Computed values

Task: estimate the PBEsol+SOC result for trigonal KAgSnCl6 (space group P312) (remark: doubtful: it includes the strain energy of another functional's geometry).
Answer: ΔHf -1.11 eV/atom

Q: What does r2SCAN give for tetragonal Y4ZrAl5 (space group P4/mmm)?
A: The plasma energy is 3.06 eV, the Fermi velocity vF (rms) is 4.72 ×10⁵ m/s, the ρλ is 27.3 ×10⁻¹⁶ Ω m², the minimum unscreened plasma frequency is 2.35 eV, the maximum plasma energy ħω_p is 3.36 eV and the ρ × λ (best axis) is 22.8 ×10⁻¹⁶ Ω m².

Task: estimate the r2SCAN result for Zr4NiSi4 (space group C2/m).
Answer: ε′(633 nm) 4.7 and dielectric loss factor ε″ at 633 nm wavelength 19

Task: estimate the r²SCAN+rVV10 result for a-(ZrO2)0.715(Y2O3)0.212(TiO2)0.073 (remark: a learned potential made the glass; this method failed its lab check; its conductivities tend to be low).
Answer: Allen–Feldman κ at 600 K 1.16 W/(m·K)

Q: What does DSH give for LiNbO3-type zinc metastannate (space group R3c) (ε_[1-100] = +2.4%, uniaxial)?
A: The calculated band gap is 3.95 eV.
In the lab, unstrained ZnSnO3 (R3c) shows a band gap of 3.4 eV.

Q: What does r2SCAN give for tetragonal ordered Cs0.8Rb0.2F (space group I4/m)?
A: The Vzz at the Cs nucleus is 2.60 ×10²¹ V/m², the asymmetry parameter of the electric field gradient at Cs is 0.34, the magnitude of CQ(Cs) is 0.216 MHz, the highest Cs NQR frequency is 0.046 MHz, the Vzz at the Rb nucleus is 2.49 ×10²¹ V/m² and the asymmetry parameter of the electric field gradient at Rb is 0.00.

Q: What does r2SCAN give for tetragonal ZrW4Zn (space group P4/nmm)?
A: The elastic shear modulus is 93 GPa and the elastic modulus is 240 GPa.

Task: estimate the r²SCAN+rVV10 result for monoclinic Na3CdSbSe4 (space group P2_1/c).
Answer: mean atomic volume 25.6 Å³/atom
In the lab, it shows a volume of 26.24 Å³/atom (293 K, diffraction).

Q: What does r²SCAN+rVV10 with HSE06 band edges give for a phosphorus-on-silicon substitution in monoclinic Ag2CdSiTeSe3 (space group Cm) (remark: further charges may be stable)?
A: The zero-phonon transition energy for hole capture by the q = -1 defect is 0.83 eV and the Franck-Condon shift dFC for capture of a hole by a center of charge -1 is 0.52 eV.

Task: estimate the r²SCAN+rVV10 result for monoclinic BaBiBSe4 (space group P2_1/m).
Answer: effective electron mass in the b direction 0.26 m₀, conduction-band effective mass at 20° from the normal to the (001) plane 0.89 m₀ and electron m* at 20° relative to the a axis 1.8 m₀

Task: estimate the PBEsol result for Mg4CdS5 (space group I-4m2).
Answer: Debye temperature from elastic constants 305.7 K

Q: What does r2SCAN give for stannite Cu2CdSiTe4 (space group I-42m)?
A: The r2SCAN phonon thermal conductivity in the a direction at room temperature from Boltzmann transport theory is 5.32 W/(m·K), the κL along b at room temperature (r2SCAN, phonon BTE) is 5.32 W/(m·K), the c-axis lattice thermal conductivity at room temperature from the Boltzmann transport equation with r2SCAN is 4.11 W/(m·K), the κ-weighted median phonon MFP (r2SCAN, BTE, 300 K) is 117.2 nm, the average LTC at room temperature excluding isotope scattering, from r2SCAN Boltzmann transport calculations is 5.00 W/(m·K) and the four-phonon contribution to the total scattering rate of heat-carrying phonons at room temperature (BTE, r2SCAN) is 17.0 %.

Q: What does HSE06 give for spinel nickel germanate ((001) plane strained biaxially by -2%)?
A: The magnetization M is 0.57 Bohr magnetons per atom.

Task: estimate the r²SCAN+rVV10 result for TlPa2Cl8 (space group P-1).
Answer: absolute local spin moment on Pa including SOC 1.23 Bohr magnetons and net spin magnetisation including spin-orbit coupling 2.80 μB per formula unit

Task: estimate the r2SCAN result for monoclinic La8Zn2Al (space group C2/m).
Answer: unscreened free-carrier plasma energy ħω_p 2.34 eV, minimum Drude plasma frequency over polarization directions 2.04 eV, lowest-energy plasmon 10.93 eV, Q_LSP (−ε′/ε″) at 633 nm 0.46, solar absorptance of an opaque sample 32 % and visible light transmittance of a 10 nm film 19 %

Task: estimate the r²SCAN+rVV10 result for monoclinic IO2 (iodine dioxide) (space group P2_1/c).
Answer: formation energy relative to the convex hull 13 meV per atom, E_coh per atom 2.64 eV/atom, ρ 5.56 g/cc and energy of formation including the spin-orbit interaction -0.246 eV/atom
When it is measured, the density is 4.97 g/cm³.

Task: estimate the r2SCAN result for orthorhombic ScGa2N3 (space group Immm).
Answer: calculated smallest direct gap 2.195 eV

Q: What does r²SCAN shifted to the HSE06 gap+SOC give for cubic Rb4BaU3O12 (space group Im-3m)?
A: The direct optical absorption onset E_onset at 10 μm⁻¹ is 4.07 eV, the direct-transition absorption coefficient α(589 nm) is 0.00 per μm and the ideal solar cell efficiency for a 0.5 μm thick absorber with direct absorption only is 1.2 %.

Task: estimate the r2SCAN result for monoclinic FePdPt (space group C2/c).
Answer: mean atomic volume 14.3 Å³/atom

Task: estimate the PBEsol on HSE06 bands+SOC result for holes in cubic ordered ZnSe0.875S0.125 (space group F-43m).
Answer: highest phonon energy ħω_max 36 meV

Q: What does r2SCAN give for tetragonal Zr5VSb2 (space group I4/mcm) (remark: With all its spins parallel, the crystal lies 8.3 meV per spin above this order in r2SCAN, which is far less than in the model. So its spins don't follow the model, and none of these values can be relied on)?
A: The antiferromagnetic transition temperature is 86 K, the T_MFA is 257 K, the TCW is -168 K and the bandwidth of spin-wave excitations is 141 meV.

Q: What does HISS give for monoclinic B7N5 (space group C2/m)?
A: The HISS-predicted energy gap is 1.60 eV and the calculated difference between the lowest direct and fundamental band gaps (E_dir − Eg) in HISS is 0.11 eV.

Task: estimate the r2SCAN result for TiSnS4 (space group I-4) (on the lattice of HfSnS4).
Answer: mean nearest-neighbour distance 2.305 Å and avg. NN distance at the Ti site (4 neighbors) 2.282 Å

Task: estimate the r²SCAN+rVV10 result for monoclinic C6H6Br3N (space group P2_1/m).
Answer: Vzz at the N nucleus 2.44 ×10²¹ V/m², asymmetry parameter of the electric field gradient at N 0.62, magnitude of CQ(N) 1.21 MHz and highest N NQR frequency 1.09 MHz

Task: estimate the HSE06 result for delta-strontium metasilicate(011) surface (O termination above Sr, from the bulk band edges).
Answer: VBM depth below vacuum 7.28 eV

Q: What does r2SCAN give for iridium-193 Mössbauer spectra of tetragonal Y2Ni4IrGa3 (space group P-4m2)?
A: The isomer shift (IS) at the Ir site relative to Ir metal is 0.93 mm/s.

Q: What does r²SCAN+rVV10 give for tetragonal FeS (iron(II) sulfide) (space group P4_2/mnm)?
A: The mean atomic volume is 18.6 Å³/atom.
As measured, FeS (P-62c) has a volume of 15.10 Å³/atom (diffraction).

Task: estimate the r²SCAN+rVV10 result for amorphous As14Se59Te27 (remark: a learned potential made the glass).
Answer: harmonic cV at 100 K 0.207 J g⁻¹ K⁻¹, harmonic cV at 150 K 0.237 J g⁻¹ K⁻¹, harmonic cV at 200 K 0.251 J g⁻¹ K⁻¹, harmonic cV at 250 K 0.258 J g⁻¹ K⁻¹, harmonic cV at room temperature 0.262 J g⁻¹ K⁻¹ and harmonic cV at 400 K 0.266 J g⁻¹ K⁻¹

Q: What does r2SCAN give for monoclinic Ca9In3O2 (space group C2/m)?
A: The average vibrational frequency of the calcium atoms is 158 cm-1, the average vibrational frequency of the indium atoms is 82 cm-1 and the average vibrational frequency of the oxygen atoms is 301 cm-1.

Task: estimate the r²SCAN+U result for BaMnO2Br (space group Cmcm) (at 300 K).
Answer: v_median of heat carriers along the axis of smallest κ 1.2 km/s and median phonon scattering time for heat-carrying modes in the direction of poorest heat conduction 11 ps

Task: estimate the r²SCAN+rVV10 result for triclinic Au2SeCl2 (space group P-1).
Answer: dNN(Au–Cl) 2.37 Å and dNN(Au–Se) 2.43 Å

Task: estimate the r2SCAN result for monoclinic TiNi7BeGa3 (space group P2/m).
Answer: ΔHf -0.33 eV/atom